DFT results

- K8Ni2Se2Cl7 (I4/mmm): DFT-r2SCAN calculated density 2.91 g/cm3, decomposition energy (negative if stable) 49 meV per atom, atomisation energy per atom 3.37 eV/atom, total DOS at the Fermi energy 0.22 per eV per atom
- corundum-type In2O3 (R-3c), (0001) surface, 14.8 Å film: MACE-MPA-0+D3(BJ) (machine-learned potential) surface energy σ 1.47 J m-2
- ZnO (Cmc21): PET-OMAD-S (machine-learned potential) incompressibility 143 GPa [experimental value: ZnO (hexagonal, P63mc): bulk modulus 143 GPa (polycrystal, 293 K)]
- Cs2Ti6O13 (C2/m): DFT-HSE06 computed E_gap 4.22 eV
- LiRh3Pb2 (P6/mmm, no. 191): DFT-r2SCAN total magnetic moment per atom 0.00 μ_B/atom
- rutile germanium dioxide (P42/mnm, no. 136), (001)-plane biaxial strain: +1.5%: PET-OMat-S+D3(BJ) (machine-learned potential) volume per atom 9.8 Å^3/atom [experimental value: unstrained GeO2 (P42/mnm): volume 9.20 Å³/atom (diffraction)]
- Gd4C2H2Se (R-3m, no. 166): DFT-r2SCAN calculated density 7.78 g/cm3, decomposition energy (negative if stable) 16 meV per atom, atomisation energy per atom 5.17 eV/atom
- In2NAs (P-4m2, no. 115): DFT-PBEsol average band velocity magnitude at E_F 2.955 10⁵ m/s, G_VRH 26.56 GPa, Young's modulus (Voigt–Reuss–Hill average) 72.00 GPa, elastic stiffness constant C11 118.9 GPa, elastic stiffness constant C12 63.22 GPa, elastic stiffness constant C13 69.42 GPa
- VAlN2 (P-4m2, no. 115): DFT-r2SCAN total magnetic moment per atom 0.50 μ_B/atom
- LuPt2 (Fd-3m): DFT-r2SCAN total magnetic moment per atom 0.00 μ_B/atom
- TaRhCoAl (P4mm, no. 99): DFT-PBEsol wavenumber of the lowest-lying optical phonon at the Brillouin zone centre (negative if imaginary) 131.3 cm⁻¹, basal-plane ρ_e-ph at 300 K 21.15 uOhm cm, phonon-limited resistivity along the c axis at 300 K 14.36 uOhm cm, 300 K electron mean free path 7.501 nm
- TaNbO4Br2 (Amm2, no. 38): HSE06+D3 formation energy from the elements -2.25 eV/atom
- MgO (Fm-3m), -2.4% biaxial strain in the (111) plane: DFT-PBEsol m_e* 0.36 m₀
- TaCoIr4 (Amm2, no. 38): DFT-PBE formation energy from the elements -0.29 eV/atom
- CsMnF4 (P4/n): r2SCAN+rVV10 formation energy from the elements -3.06 eV/atom
- CuGaCl4 (P-42c, no. 112), gap: HSE06, wavelength: 193, thickness: 500: an independent-particle absorption spectrum (r2SCAN, shifted to HSE06's gap) computed blueshift of the optical absorption onset from the electronic band gap 0.12 eV, refractive index at 193 nm 1.58, birefringence value (Δn) at λ = 193 nm 0.008
- NaCl-type scandium antimonide: DFT-PBEsol volume per atom 24.4 Å^3/atom [experimental value: volume 25.05 Å³/atom (diffraction)]
- antiperovskite Ni3InN: DFT-PBEsol Poisson's ratio (Voigt–Reuss–Hill average) 0.343, polycrystalline longitudinal sound velocity 5.830 km s⁻¹, speed of sound (shear waves, polycrystal) 2.849 km s⁻¹, elastic Debye temperature θ_D 426.4 K
- Rb6HgSe4 (P63mc, no. 186): r2SCAN+rVV10 computed direct band gap 1.63 eV
- Th2ScGa6 (P6/mmm, no. 191): DFT-r2SCAN calculated density 8.06 g/cm3, decomposition energy (negative if stable) 49 meV per atom, atomisation energy per atom 4.31 eV/atom, total DOS at the Fermi energy 0.31 per eV per atom
- AuCu3-type YIn3 (Pm-3m, no. 221): r2SCAN, from the Fermi surface average Drude plasma frequency 6.41 eV
- TiN/HfO2 (2.1 nm)/SiO2 (0.5 nm) stack with 1 Y in the cap plane, 1 N in the O plane and 4 Hf in the contact plane: VASP (PBE) V_T -0.133 V, log10 of the gate leakage current density -2.17 A/cm², channel charge Q_ch/q 15.3 10¹²/cm², EWF 4.07 eV
- Li2V5O13 (P1, no. 1): r2SCAN+U (remark: the magnetic order is undecided) largest atomic magnetic moment 0.71 μB, μ_0M 0.04 T, energy advantage of parallel spin alignment over the best alternative arrangement 0.0 meV per magnetic atom
- B3 aluminum antimonide: DFT-PBEsol average lattice thermal conductivity at 300 K 40.81 W/m-K, mean phonon thermal conductivity κ_ph at 300 K, excluding phonon-isotope scattering 41.72 W/m-K [experimental value: thermal conductivity 60 W/(m K) (sphalerite, 300 K)]
- Cs2CdSn (Cmcm, no. 63): DFT-r2SCAN formation energy from the elements -0.30 eV/atom
- zinc-blende aluminum phosphide, (001)-plane biaxial strain: +2%: DFT-PBE volume per atom 21.3 Å^3/atom
- diamond-cubic Ge (Fd-3m): GFN1-xTB (tight binding) Poisson's ratio (Voigt–Reuss–Hill average) 0.297, polycrystalline longitudinal sound velocity 4.778 km s⁻¹, speed of sound (shear waves, polycrystal) 2.568 km s⁻¹, elastic Debye temperature θ_D 294.4 K [experimental value: Poisson's ratio 0.278 (diamond cubic, 125 to 375 K), longitudinal speed of sound 5400 m/s, transverse speed of sound 3.18 km/s (298 K, quasi-isotropic), Debye temperature 370 K (diamond structure, approximate value)]
- ZnPbPAs (P3m1): DFT-HSE06 computed E_gap 0.00 eV
- In3BP4 (P-43m, no. 215): DFT-PBEsol incompressibility 82 GPa
- Co2BeGe2 (P-3m1, no. 164): DFT-r2SCAN modulus of elasticity in shear 82 GPa, modulus of elasticity 212 GPa
- HfAl3 (Pm-3m), on the lattice of HfIr3: DFT-r2SCAN intrinsic resistivity at 300 K 6.1 uOhm cm [experimental value: unstrained HfAl3 (I4/mmm): resistivity 16.8 μΩ cm (293 K)]
- YAg2Cd (Fm-3m, no. 225): DFT-PBEsol elastic stiffness constant C44 35.77 GPa, Poisson's ratio (Voigt–Reuss–Hill average) 0.382, polycrystalline longitudinal sound velocity 3.674 km s⁻¹, speed of sound (shear waves, polycrystal) 1.608 km s⁻¹, elastic Debye temperature θ_D 198.4 K